## tetragonal Zr$_3$Co$_2$Al$_5$ (space group P4/mbm, #127)
r²SCAN results
hull distance: 10 meV atom⁻¹
cohesive energy per atom: 5.01 eV/atom
N(E$_F$): 0.46 per eV per atom
band-structure Sommerfeld coefficient γ$_{band}$: 10.9 mJ/(mol K²)
density: 5.41 g cm⁻³

## Zr3CN2 (space group Immm)
r²SCAN results
heat capacity at constant volume (50 K): 11.4 J/(mol K)
heat capacity at constant volume (100 K): 44.4 J/(mol K)
heat capacity at constant volume (200 K): 92.4 J/(mol K)
heat capacity at constant volume (298 K): 117.0 J/(mol K)
heat capacity at constant volume (600 K): 139.8 J/(mol K)
heat capacity at constant volume (1000 K): 145.8 J/(mol K)

## tetragonal Ta$_5$VIr$_2$ (space group P$\bar{4}$m2, #115)
r²SCAN results
hull distance: 27 meV atom⁻¹
cohesive energy per atom: 7.86 eV/atom
N(E$_F$): 0.37 per eV per atom
band-structure Sommerfeld coefficient γ$_{band}$: 7.04 mJ/(mol K²)
density: 16.92 g cm⁻³
formation energy per atom including spin-orbit coupling: -0.542 eV/atom

## melt-quenched amorphous Ca$_6$Al$_3$Ga
r²SCAN results
remark: a learned potential made the glass
phonon entropy at 300 K: 4.47 k_B per atom
E$_{ZPE}$: 27.3 meV atom⁻¹

## half-Heusler HfCoBi (space group F-43m)
r²SCAN results
heat capacity at constant volume (50 K): 24.3 J/(mol K)
heat capacity at constant volume (100 K): 50.7 J/(mol K)
heat capacity at constant volume (200 K): 67.2 J/(mol K)
heat capacity at constant volume (298 K): 71.1 J/(mol K)
heat capacity at constant volume (600 K): 73.8 J/(mol K)
heat capacity at constant volume (1000 K): 74.4 J/(mol K)

## tetragonal Zr$_2$FeIn (space group P4/mmm, #123)
r²SCAN results
hull distance: 86 meV atom⁻¹
cohesive energy per atom: 4.84 eV/atom
N(E$_F$): 0.42 per eV per atom
band-structure Sommerfeld coefficient γ$_{band}$: 3.96 mJ/(mol K²)
density: 7.51 g cm⁻³

## rhombohedral KPtF$_6$ (space group R$\bar{3}$, #148)
r²SCAN results
hull distance: 0.0 meV atom⁻¹
cohesive energy per atom: 3.41 eV/atom
N(E$_F$): 0.76 per eV per atom
band-structure Sommerfeld coefficient γ$_{band}$: 14.32 mJ/(mol K²)
density: 5.03 g cm⁻³
formation energy per atom including spin-orbit coupling: -1.977 eV/atom

## ε-Fe$_5$Al$_8$, double counting: fixed, bands: r2scan, kelvin: 600
r²SCAN+DMFT at 600 K with a fixed double counting results
share of the density of states projected onto magnetic ions at the poorer gap edge in dynamical mean-field theory (0 if there is no gap or a wide band sets it): 0.00 %
electronic heat capacity coefficient by DMFT: 162 mJ/(mol K²)

## orthorhombic La$_2$Ru$_2$Ga (space group Cmce, #64)
r²SCAN results
hull distance: 14 meV atom⁻¹
cohesive energy per atom: 5.12 eV/atom
N(E$_F$): 0.59 per eV per atom
band-structure Sommerfeld coefficient γ$_{band}$: 7.00 mJ/(mol K²)
density: 8.31 g cm⁻³

## tetragonal RhPt$_2$Au (space group P4/mmm, #123)
r²SCAN results
hull distance: 35 meV atom⁻¹
cohesive energy per atom: 5.04 eV/atom
N(E$_F$): 0.78 per eV per atom
band-structure Sommerfeld coefficient γ$_{band}$: 7.32 mJ/(mol K²)
density: 18.41 g cm⁻³
formation energy per atom including spin-orbit coupling: 0.012 eV/atom

## tetragonal TiTa$_2$Sb (space group P4$_2$/mmc, #131)
r²SCAN results
hull distance: 92 meV atom⁻¹
cohesive energy per atom: 6.01 eV/atom
N(E$_F$): 1.03 per eV per atom
band-structure Sommerfeld coefficient γ$_{band}$: 9.76 mJ/(mol K²)
density: 12.19 g cm⁻³
formation energy per atom including spin-orbit coupling: -0.225 eV/atom

## monoclinic Ba$_2$P$_2$Se$_6$ (space group P2$_1$/c, #14)
r²SCAN+rVV10 results
S$_{vib}$ at 50 K: 66 J/(mol K)
S$_{vib}$ at 100 K: 162 J/(mol K)
S$_{vib}$ at 200 K: 294 J/(mol K)
S$_{vib}$ at 298 K: 382 J/(mol K)
S$_{vib}$ at 600 K: 549 J/(mol K)
S$_{vib}$ at 1000 K: 674 J/(mol K)

## orthorhombic CoNiSi (space group Pnma, #62)
PBEsol+DMFT results
γ: 8.889 mJ/(mol K²)

## tetragonal Fe$_5$CoPt$_2$ (space group I4/mmm, #139)
r²SCAN results
hull distance: 55 meV atom⁻¹
cohesive energy per atom: 5.12 eV/atom
N(E$_F$): 0.59 per eV per atom
band-structure Sommerfeld coefficient γ$_{band}$: 11.12 mJ/(mol K²)
density: 11.63 g cm⁻³
formation energy per atom including spin-orbit coupling: -0.188 eV/atom

## TiCoAl2 (space group P4/mmm)
PBEsol+DMFT results
γ: 11.344 mJ/(mol K²)

## cubic Ni$_2$CuSb (space group Fm$\bar{3}$m, #225)
PBEsol+DMFT results
γ: 5.368 mJ/(mol K²)

## Y6GeBi2Te3 (space group C2/m)
r²SCAN+rVV10 results
hull distance: 13 meV atom⁻¹
cohesive energy per atom: 4.96 eV/atom
N(E$_F$): 0.33 per eV per atom
band-structure Sommerfeld coefficient γ$_{band}$: 9.5 mJ/(mol K²)
density: 6.66 g cm⁻³
formation energy per atom including spin-orbit coupling: -1.392 eV/atom

## monoclinic SrMg$_3$Ge$_2$ (space group C2/m, #12)
r²SCAN results
hull distance: 51 meV atom⁻¹
cohesive energy per atom: 2.89 eV/atom
N(E$_F$): 0.29 per eV per atom
band-structure Sommerfeld coefficient γ$_{band}$: 4.14 mJ/(mol K²)
density: 3.64 g cm⁻³

## NiAs-type TiSb (space group P6$_3$/mmc, #194)
r²SCAN results
heat capacity at constant volume (50 K): 14.4 J/(mol K)
heat capacity at constant volume (100 K): 31.8 J/(mol K)
heat capacity at constant volume (200 K): 43.8 J/(mol K)
heat capacity at constant volume (298 K): 47.0 J/(mol K)
heat capacity at constant volume (600 K): 49.2 J/(mol K)
heat capacity at constant volume (1000 K): 49.6 J/(mol K)

## hexagonal SrC$_8$ (space group P6/mmm, #191)
r²SCAN results
hull distance: 7 meV atom⁻¹
cohesive energy per atom: 7.02 eV/atom
N(E$_F$): 0.22 per eV per atom
band-structure Sommerfeld coefficient γ$_{band}$: 4.59 mJ/(mol K²)
density: 2.93 g cm⁻³

## hexagonal FeGe (space group P6/mmm)
PBEsol+DMFT results
γ: 41.10 mJ/(mol K²)
experiment: FeGe (P213): Sommerfeld coefficient 10.6 mJ/(mol K²) (at low temperatures, from the heat capacity, on single crystals)

## cubic Cr$_3$Si (space group Pm$\bar{3}$n, #223), under biaxial strain of -1.2% in the (001) plane
PBEsol+DMFT results
γ: 7.740 mJ/(mol K²)

## orthorhombic Co$_3$Ir$_5$ (space group Cmmm, #65)
r²SCAN results
hull distance: 61 meV atom⁻¹
cohesive energy per atom: 6.16 eV/atom
N(E$_F$): 0.89 per eV per atom
band-structure Sommerfeld coefficient γ$_{band}$: 16.72 mJ/(mol K²)
density: 17.94 g cm⁻³
formation energy per atom including spin-orbit coupling: 0.052 eV/atom

## cubic Yb$_3$SbBr$_3$ (space group Pm$\bar{3}$m, #221)
r²SCAN+rVV10 results
hull distance: 17 meV atom⁻¹
cohesive energy per atom: 3.82 eV/atom
N(E$_F$): 0.09 per eV per atom
band-structure Sommerfeld coefficient γ$_{band}$: 1.47 mJ/(mol K²)
density: 6.82 g cm⁻³
formation energy per atom including spin-orbit coupling: -1.785 eV/atom